Crystal & Symmetry & Case & Method & Remark & Result & measured \\
\hline
Al₃As₄Ga₂Sb & R3m, rhombohedral & - & PBEsol & - & minimum optical phonon frequency ω_min at the Γ point (imaginary modes negative) 39.63 cm⁻¹; orientation-averaged phonon thermal conductivity at 300 K 24.07 W m-1 K-1; phonon thermal conductivity perpendicular to the c-axis at 300 K 27.48 W m-1 K-1; c-axis lattice thermal conductivity at 300 K 17.24 W m-1 K-1; direction-averaged lattice contribution to the thermal conductivity at 300 K with every element isotopically pure 24.38 W m-1 K-1 & - \\
SnO₂ (tin dioxide) & C2/m, monoclinic & - & HSE06 & - & minimum optical phonon frequency ω_min at the Γ point (imaginary modes negative) 137.3 cm⁻¹ & - \\
Ag₃Mn & Pm-3m, cubic & - & SevenNet-l3i5 (machine-learned potential) & not the ground state & minimum optical phonon frequency ω_min at the Γ point (imaginary modes negative) 89.38 cm⁻¹ & - \\
Au₂In₂S₃Se & Cm, monoclinic & - & r2SCAN & - & minimum optical phonon frequency ω_min at the Γ point (imaginary modes negative) 45.69 cm⁻¹ & - \\
AuZn3 & Pm-3m & - & AM05 & - & minimum optical phonon frequency ω_min at the Γ point (imaginary modes negative) 82.33 cm⁻¹ & - \\
AsOScZn & P4/nmm, tetragonal & - & r2SCAN & - & minimum optical phonon frequency ω_min at the Γ point (imaginary modes negative) 22.58 cm⁻¹; orientation-averaged phonon thermal conductivity at 300 K 3.021 W m-1 K-1; phonon thermal conductivity perpendicular to the c-axis at 300 K 3.620 W m-1 K-1; direction-averaged lattice contribution to the thermal conductivity at 300 K with every element isotopically pure 3.028 W m-1 K-1 & - \\
Br₂HK & R-3m, rhombohedral & -3.6% uniaxial strain along [1-100], other dimensions held & r2SCAN & - & minimum optical phonon frequency ω_min at the Γ point (imaginary modes negative) 57.02 cm⁻¹ & - \\
Ta₂O₅ (tantalum pentoxide) & Pmmn, orthorhombic & - & PET-MAD-S 1.6+D3(BJ) (machine-learned potential) & - & minimum optical phonon frequency ω_min at the Γ point (imaginary modes negative) 18.55 cm⁻¹ & - \\
CdMg₇O₈ & Cmmm, orthorhombic & - & r2SCAN & - & minimum optical phonon frequency ω_min at the Γ point (imaginary modes negative) 153.7 cm⁻¹; orientation-averaged phonon thermal conductivity at 300 K 12.63 W m-1 K-1; direction-averaged lattice contribution to the thermal conductivity at 300 K with every element isotopically pure 13.00 W m-1 K-1 & - \\
Al₂BaSe₆Si & P1, triclinic & +2.4% biaxial strain in the (010) plane & MACE-MPA-0 (machine-learned potential) & - & minimum optical phonon frequency ω_min at the Γ point (imaginary modes negative) 32.66 cm⁻¹ & - \\
Hf₂NbTl & Cmcm, orthorhombic & - & PBEsol & - & minimum optical phonon frequency ω_min at the Γ point (imaginary modes negative) 52.13 cm⁻¹ & - \\
YFCl2 & P63/mmc & - & rVV10 & - & minimum optical phonon frequency ω_min at the Γ point (imaginary modes negative) 26.66 cm⁻¹ & - \\
Cu₃La₄Zn & P4/mmm, tetragonal & at 8 GPa & PET-OMat-S (machine-learned potential) & - & minimum optical phonon frequency ω_min at the Γ point (imaginary modes negative) 43.65 cm⁻¹ & - \\
TaZnZr & Imma, orthorhombic & - & PET-OMAD-S (machine-learned potential) & - & minimum optical phonon frequency ω_min at the Γ point (imaginary modes negative) 75.65 cm⁻¹ & - \\
AgHfZr & P4/nmm, tetragonal & - & PBEsol & - & minimum optical phonon frequency ω_min at the Γ point (imaginary modes negative) 58.58 cm⁻¹; ρph(300 K) in the ab plane 36.78 μΩ cm; c-axis resistivity due to electron-phonon scattering at 300 K 54.09 μΩ cm; EPC constant λ 0.698; average distance an electron travels between collisions at 300 K 4.051 nm & - \\
C₆H₄ClNO₂ & P1, triclinic & at 4 GPa & rVV10 & - & minimum optical phonon frequency ω_min at the Γ point (imaginary modes negative) 91.75 cm⁻¹ & - \\
NaLi2AcP2 & P-3m1 & -3% biaxial strain in the (0001) plane & PBEsol & - & minimum optical phonon frequency ω_min at the Γ point (imaginary modes negative) 107.1 cm⁻¹ & - \\
BGaP₂ & P3m1, trigonal & -1.5% biaxial strain in the (0001) plane & PET-OMAD-S+D3(BJ) (machine-learned potential) & - & minimum optical phonon frequency ω_min at the Γ point (imaginary modes negative) 53.01 cm⁻¹ & - \\
Al₄BaRhSi₂ & P4/mmm, tetragonal & - & HSE06 & - & minimum optical phonon frequency ω_min at the Γ point (imaginary modes negative) 106.3 cm⁻¹ & - \\
CsGe₂KPd & P-6m2, hexagonal & +2% biaxial strain in the (10-10) plane, other dimensions held & B3LYP & - & minimum optical phonon frequency ω_min at the Γ point (imaginary modes negative) 17.54 cm⁻¹ & - \\
CsKS & F-43m, cubic & - & PBEsol & - & minimum optical phonon frequency ω_min at the Γ point (imaginary modes negative) 89.89 cm⁻¹; average high-frequency dielectric constant 3.420; orientationally averaged refractive index in the long-wavelength limit 1.849; optical anisotropy Δn (ne − no) 0.000 & - \\
1T-SnSe2 & P-3m1 & at 4 GPa & rVV10 & - & minimum optical phonon frequency ω_min at the Γ point (imaginary modes negative) 136.8 cm⁻¹ & - \\
BiLiRb₂ & Cmcm, orthorhombic & +2% biaxial strain in the (001) plane, other dimensions held & vdW-DF-C09 & - & minimum optical phonon frequency ω_min at the Γ point (imaginary modes negative) 44.02 cm⁻¹ & - \\
BCK & P6₃/mmc, hexagonal & - & SevenNet-0 (machine-learned potential) & doubtful: it relaxed to a cell whose proportions differ from the given one's by over 8% & minimum optical phonon frequency ω_min at the Γ point (imaginary modes negative) -161.9 cm⁻¹ & - \\
M-yttrium tantalate & C2/c, monoclinic & +2% uniaxial strain along [100] & PBEsol & - & minimum optical phonon frequency ω_min at the Γ point (imaginary modes negative) 106.0 cm⁻¹ & - \\
Ruddlesden–Popper O₇Sr₃Ti₂ & - & +1.6% biaxial strain in the (001) plane & r2SCAN & - & minimum optical phonon frequency ω_min at the Γ point (imaginary modes negative) -104.6 cm⁻¹; average high-frequency dielectric constant 4.889; orientationally averaged refractive index in the long-wavelength limit 2.211; optical anisotropy Δn (ne − no) -0.029 & unstrained O7Sr3Ti2 (I4/mmm): electronic permittivity = 4.7 (powder, infrared reflectivity fit) \\
GaNi₂Y₂ & Immm, orthorhombic & +0.75% biaxial strain in the (001) plane & HSE06 & - & minimum optical phonon frequency ω_min at the Γ point (imaginary modes negative) 124.5 cm⁻¹ & - \\
LuN₂OTa & Pmc2₁, orthorhombic & - & PBEsol & - & minimum optical phonon frequency ω_min at the Γ point (imaginary modes negative) 73.30 cm⁻¹; average high-frequency dielectric constant 8.781; orientationally averaged refractive index in the long-wavelength limit 2.963 & - \\
K4Na2AsBi & P-6m2 & - & r2SCAN & - & minimum optical phonon frequency ω_min at the Γ point (imaginary modes negative) 42.01 cm⁻¹ & - \\
CuPdSnZn & I-4m2, tetragonal & - & MACE-MPA-0 (machine-learned potential) & - & minimum optical phonon frequency ω_min at the Γ point (imaginary modes negative) 82.65 cm⁻¹ & - \\
Au₂Pt₃Rh₃Zn₄ & I4/mmm, tetragonal & -2.4% uniaxial strain along [001], other dimensions held & r2SCAN & - & minimum optical phonon frequency ω_min at the Γ point (imaginary modes negative) 73.81 cm⁻¹ & - \\
Pt3S2 & R32 & - & HSE06 & - & minimum optical phonon frequency ω_min at the Γ point (imaginary modes negative) 98.75 cm⁻¹ & - \\